First-principles data

DFT-PBEsol predicts that LiNi2P2 (I4/mmm) has an E_f of -0.67 eV/atom.

r²SCAN+D4 gives AgXeF9 (I4/m) an E_f of -0.91 eV/atom.

PET-OMAD-S (machine-learned potential) gives the barium palladium phosphide BaPd2P2 (I4/mmm) an E_f of -0.80 eV/atom.

PBE+D3(BJ) predicts that a 2D slab of Bi2 S1 Se1 Te1 (R3m) (thickness 1 layer) has an E_f of -0.30 eV/atom.

DFT (r2SCAN) gives intermetallic Nb2IrCu (Pmm2) an E_f of -0.25 eV/atom.

DFT-PBEsol predicts that the titanium tungsten carbide TiWC (I-4m2) has an E_f of -0.42 eV/atom.

DFT (r2SCAN) gives Pt1 Sb1 Se1 (P212121) an E_f of -0.40 eV/atom.

DFT (r2SCAN) gives Ti2CSn MAX phase an E_f of -0.84 eV/atom.

r²SCANh gives monoclinic wolframite ScNbO4 an E_f of -3.39 eV/atom.

r²SCAN+rVV10 predicts that the thallium vanadium oxide Tl4V2O7 (P-3m1) has an E_f of -1.88 eV/atom.

r²SCAN+U predicts that the lithium iron oxide Li5Fe2O7 (P-1) has an E_f of -1.82 eV/atom.

DFT (r2SCAN) gives As1 Fe1 Ni1 O5 (Imma) an E_f of -1.38 eV/atom.

TPSS gives intermetallic Ti3RuOs2 (P-3m1) an E_f of -0.75 eV/atom.

DFT (r2SCAN) gives CuZnO2 (I-42d) an E_f of -1.06 eV/atom.

DFT (r2SCAN) gives intermetallic TiPdAu2 (Pmmn) an E_f of -0.48 eV/atom.

DFT (r2SCAN) gives TlLaTe2 (P63/mmc) an E_f of -1.34 eV/atom.

DFT (r2SCAN) predicts that the holmium copper tin chloride HoCuSnCl6 (R3) has an E_f of -1.64 eV/atom.

PET-OMAD-S (machine-learned potential) gives TlScSe2 (I4/mcm) an E_f of -1.07 eV/atom.

DFT (r2SCAN) predicts that Ce2 N1 O1 Sb1 (P42/mmc) has an E_f of -2.23 eV/atom.

r²SCAN+rVV10 predicts that Cd2PbAs2 (P-3m1) has an E_f of -0.17 eV/atom.

DFT (r2SCAN) gives Cl1 Li1 S1 Sr1 (P4/mmm) an E_f of -2.15 eV/atom.

r²SCAN+rVV10 gives TaNbO2I4 (Cm) an E_f of -1.47 eV/atom.

HSEsol predicts that As1 N1 Sr3 (Pnma) has an E_f of -1.02 eV/atom.

r²SCAN+rVV10 gives C2H8B6O9 (P3121) an E_f of -1.61 eV/atom.

DFT-PBEsol predicts that the magnesium palladium antimonide Mg3Pd4Sb4 (P-43m) has an E_f of -0.48 eV/atom.

r²SCAN+rVV10 gives the manganese bromide MnBr2 (P-1) an E_f of -1.17 eV/atom. As measured, MnBr2 (P-3m1) has a formation enthalpy of -92 kcal/mol (298 K, from Mn(s) and liquid Br2, evaluated from literature data).

DFT (r2SCAN) predicts that BaSi (Cmcm) has an E_f of -0.53 eV/atom. Measurements on it find a formation enthalpy of -100 kJ/mol (by Knudsen effusion).

DFT (r2SCAN) gives the titanium manganese cobalt antimonide Ti2MnCo2Sb3 (P31) an E_f of -0.40 eV/atom.

DFT (r2SCAN) predicts that the strontium lanthanum platinum hydride SrLaPtH5 (P-6m2) has an E_f of -0.63 eV/atom.

r²SCAN+rVV10 gives LiAgFe2Te4 (P222) an E_f of -0.21 eV/atom.

DFT (LDA) gives Ga3 P2 Sb1 (Imm2) (remark: doubtful: it includes the strain energy of another functional's geometry) an E_f of -0.27 eV/atom.

r²SCAN+rVV10 gives Li2Ba3CuAs3 (P-6m2) an E_f of -1.07 eV/atom.